First-principles data

crystal	space group	system	experiment	method	result
InSb2Se4Br	C2/m	2D sheet, 1-layer slab	-	PBE+D3(BJ)	cleavage energy 0.47 J m-2
WLiO3F	C2/m	-	-	the Bethe-Salpeter equation (on r2SCAN's bands)	BSE binding energy of the lowest singlet exciton 2.378 eV; energy offset ΔE of the lowest optically bright exciton from the lowest singlet state 1082 meV; energy spacing from the lowest singlet exciton (S1) to the first nondark one 3 meV; total oscillator strength density of the lowest-lying bright exciton 1.91 per nm³; f_osc (first bright exciton, optimal polarization) 5.7 per nm³; energy of the lowest singlet exciton relative to the lowest triplet 255.0 meV
YLaGeI2	R3m	2D sheet, 1-layer slab	-	DFT-LDA	cleavage energy 0.13 J m-2
Ga4InAs5	I-4	(100)-oriented surface, film thickness 4.6 Å	-	PET-MAD-S 1.6+D3(BJ) (machine-learned potential)	surface energy 1.23 J m-2
AuBaGe	P6_3/mmc	-	-	r²SCAN	spectral width of the transparent region above the lowest plasmon frequency 0.00 eV; width of the photon-energy interval showing hyperbolic behaviour 0.35 eV; CIELAB chroma 18; L* 80; a* (+ red, − green) -10; color coordinate b* 15
SrB2S4	Cc	-	-	DFT-LDA	enthalpy of formation -0.95 eV atom⁻¹
cesium titanium bromide (Cs2TiBr6)	Fm-3m	-	-	r2SCAN+rVV10	calculated EP at the smallest direct gap 0.00 eV; calculated absorption onset relative to the band gap 0.22 eV
Ga2Zn3	R-3m	-	-	r²SCAN	out-of-plane (c-axis) ρλ product 6.039 10⁻¹⁶ Ω m²
IrMg2H3	Fmm2	-	-	r²SCAN	theoretical density 6.00 g/cm^3; cohesive energy 3.27 eV atom⁻¹; N(EF) 0.133 per eV per atom
CdCaLi	Imm2	-	-	GGA-PBEsol	enthalpy of formation -0.22 eV atom⁻¹
Hg3Li5	P4/mmm	-	-	r2SCAN+rVV10	theoretical density 7.65 g/cm^3; energy above the lowest-energy combination of other phases 13 meV atom⁻¹; cohesive energy 1.61 eV atom⁻¹; N(EF) 0.33 per eV per atom
Os2TaSc	Fm-3m	-	-	r²SCAN	V/N 16.1 Å3/atom
ZnCdSSe	P3m1	-	-	MACE-MPA-0+D3(BJ) (machine-learned potential)	enthalpy of formation -0.69 eV atom⁻¹
elpasolite BiNaCs2F6	Fm-3m	-	-	r²SCAN	r2SCAN electronic dielectric constant 2.43
ZnTiHfN	Cmcm	(010)-oriented surface	-	r²SCAN	surface energy 1.73 J m-2
TaNa3I2F6	P-3	(11-20)-oriented surface	-	r2SCAN+rVV10	surface energy 0.27 J m-2
CuLa2Te4	P2_1/m	-	-	r2SCAN+rVV10	calculated E_gap 0.00 eV
ZrHfS2Se2	C2/m	2D sheet, 1-layer slab	-	PBE+D3(BJ)	cleavage energy 0.41 J m-2
Mn4Bi2Se7	R3m	-	-	r2SCAN+rVV10	enthalpy of formation -0.71 eV atom⁻¹
Zr2Hf6N	P-3m1	-	-	PBEsol, fully quasi-harmonic	mean linear thermal expansion coefficient at 300 K (full QHA, PBEsol) 6.5 10⁻⁶/K
Al4GaSb5	R3m	(11-20)-oriented surface, film thickness 4.3 Å	-	r²SCAN	CBM depth below vacuum 3.67 eV
NbS2I2	P-1	-	-	an optimally tuned hybrid with spin-orbit coupling	calculated E_gap 2.15 eV
bismuth oxyselenide (Bi2O2Se)	I4/mmm	ε_biax = +1.5% in the (001) plane	unstrained Bi2O2Se (I4/mmm): hole mass = 0.3 m_e (single crystal, transverse, ARPES)	PW91	direction-averaged hole mass mh (harmonic mean) 0.497 m0
BaCs4I6	I4/mmm	-	-	r2SCAN+rVV10	enthalpy of formation -1.83 eV atom⁻¹